a learned potential, quasi-harmonic to first order, at constant pressure, on a structure that the potential relaxed and DFT didn't gives trigonal RbK3Pd2C4 [P3m1, trigonal] a constant-pressure heat capacity at 300 K from a machine-learning potential of 215 J/(mol K).
PBEsol gives cubic CsI (caesium iodide) [Fm-3m, cubic] a mean linear thermal expansivity at 300 K of 40.39 ppm/K, a mode-averaged Grüneisen parameter at T = 300 K of 1.630, a C_p(300 K) of 52.58 J/(mol K) and a 298.15 K entropy of 126.28 J/(mol K). In the lab, CsI (CsCl type, Pm-3m) shows a heat capacity of 52.8 J/(mol K). In the lab, CsI (Pm-3m) shows a linear thermal expansion coefficient of 48.3 10⁻⁶/K, a Grüneisen parameter of 2.01 and a standard entropy of 29.41 cal/(mol K) (298 K).
PET-OMAD-S (machine-learned potential) gives Sc2YN3 [I4/mmm] a wavenumber of the lowest-lying optical phonon at the Brillouin zone centre (negative if imaginary) of 166.8 cm^-1, a mean linear thermal expansivity at 300 K of 9.444 ppm/K, a mode-averaged Grüneisen parameter at T = 300 K of 1.936, a C_p(300 K) of 120.42 J/(mol K) and a 298.15 K entropy of 110.28 J/(mol K).
a learned potential, harmonic, on a structure that the potential relaxed and DFT didn't predicts that monoclinic YSbF6 [Pm, monoclinic] has an ω_upper/ω_lower of the lowest phonon gap (MLIP, 1 if none) of 1, a zero-point energy from a machine-learned potential of 48.2 meV atom⁻¹ and a vibrational entropy at 298 K from a machine-learning potential of 198.4 J/(mol K).
PET-OMAD-S (machine-learned potential) gives rock-salt lead monosulfide (PbS) a mean linear thermal expansivity at 300 K of 22.49 ppm/K, a mode-averaged Grüneisen parameter at T = 300 K of 2.297, a C_p(300 K) of 50.70 J/(mol K) and a 298.15 K entropy of 92.40 J/(mol K). Experimentally, it has a linear thermal expansion coefficient of 19 10⁻⁶/K (galena, 300 K), a Grüneisen parameter of 2.5 (powder, 300 K, thermodynamic), a heat capacity of 49.5 J/(mol K) (298.15 K, evaluated compilation) and a standard entropy of 91.2 J/(mol K) (298.15 K, evaluated compilation).
PET-OMAD-S (machine-learned potential) predicts that trigonal ordered Mo0.5W0.5C [P-3m1, trigonal] has a 298.15 K entropy of 34.22 J/(mol K).
a learned potential, harmonic, on a structure that the potential relaxed and DFT didn't gives Li2WO4 [C2/c] a zero-point energy from a machine-learned potential of 75.1 meV atom⁻¹ and a vibrational entropy at 298 K from a machine-learning potential of 117.6 J/(mol K). Measurements on Li2WO4 (trigonal, R-3) find a standard entropy of 113 J/(mol K).
self-consistent phonons (a learned potential corrected by r2SCAN, on DFT's structure as the potential relaxed it when warm) predicts that PtSnSe [Pca21] (temperature: 300) has a vibrational free energy F_vib at T = 300 K (SCPH, r²SCAN-corrected ML potential) of -28.6 meV atom⁻¹, a S_vib (300 K, SCPH, r2SCAN-corrected MLIP) of 106.5 J/(mol K), a temperature above which the structure is dynamically stable by SCPH with a machine-learning potential corrected to r2SCAN of 0.0 K and a degree of anharmonicity σ at 300 K from SCPH with a machine-learned potential corrected to r2SCAN, neglecting zero-point vibrations of 0.16.
PBEsol gives SrSi [Cmcm] a wavenumber of the lowest-lying optical phonon at the Brillouin zone centre (negative if imaginary) of 110.0 cm^-1, a mean linear thermal expansivity at 300 K of 13.33 ppm/K, a mode-averaged Grüneisen parameter at T = 300 K of 1.284, a C_p(300 K) of 48.06 J/(mol K) and a 298.15 K entropy of 67.88 J/(mol K).
PBEsol predicts that fcc La [Fm-3m] has a C_p(300 K) of 25.98 J/(mol K) and a 298.15 K entropy of 58.77 J/(mol K). When La (hexagonal, P63/mmc) is measured, the heat capacity is 27.11 J/(mol K) and the standard entropy is 56.9 J/(mol K) (298 K).
PET-OMAD-S (machine-learned potential) predicts that tetragonal ordered Ga0.5Al0.5Sb [P-4m2, tetragonal] has a wavenumber of the lowest-lying optical phonon at the Brillouin zone centre (negative if imaginary) of 51.75 cm^-1, a mean linear thermal expansivity at 300 K of 5.460 ppm/K, a mode-averaged Grüneisen parameter at T = 300 K of 0.586, a C_p(300 K) of 46.74 J/(mol K) and a 298.15 K entropy of 72.08 J/(mol K).
PBEsol, quasi-harmonic to first order, at constant pressure, with the electrons' part, if any predicts that orthorhombic LiW2O6 [Immm, orthorhombic] has a constant-pressure heat capacity at 300 K calculated with PBEsol of 175.5 J/(mol K).
PET-OMAD-S (machine-learned potential) predicts that tetragonal PtS (platinous sulfide) [P42/mmc, tetragonal] (at p = 2.5 GPa) has a 298.15 K entropy of 58.66 J/(mol K). As measured, PtS (cooperite, P42/mmc) at ambient pressure has a standard entropy of 13.16 cal/(mol K) (298.15 K).
LDA predicts that B3 beryllium telluride (BeTe) has a mean linear thermal expansivity at 300 K of 7.052 ppm/K, a mode-averaged Grüneisen parameter at T = 300 K of 0.870, a C_p(300 K) of 40.86 J/(mol K) and a 298.15 K entropy of 51.60 J/(mol K). When BeTe (F-43m) is measured, the linear thermal expansion coefficient is 7.66 10⁻⁶/K (300 K, handbook value).
PET-OMAD, quasi-harmonic to first order, at constant pressure, on a structure that the potential relaxed and DFT didn't gives cubic YMg [Pm-3m, cubic] a constant-pressure heat capacity at 300 K from a machine-learning potential of 48.4 J/(mol K).
PET-OMAD-S (machine-learned potential) predicts that L12 lanthanum tristannide (LaSn3) has a wavenumber of the lowest-lying optical phonon at the Brillouin zone centre (negative if imaginary) of 49.95 cm^-1, a mean linear thermal expansivity at 300 K of 16.75 ppm/K, a mode-averaged Grüneisen parameter at T = 300 K of 1.915, a C_p(300 K) of 101.12 J/(mol K) and a 298.15 K entropy of 198.20 J/(mol K). Experiment gives LaSn3 (Pm-3m) a linear thermal expansion coefficient of 18.8 10⁻⁶/K (293 K).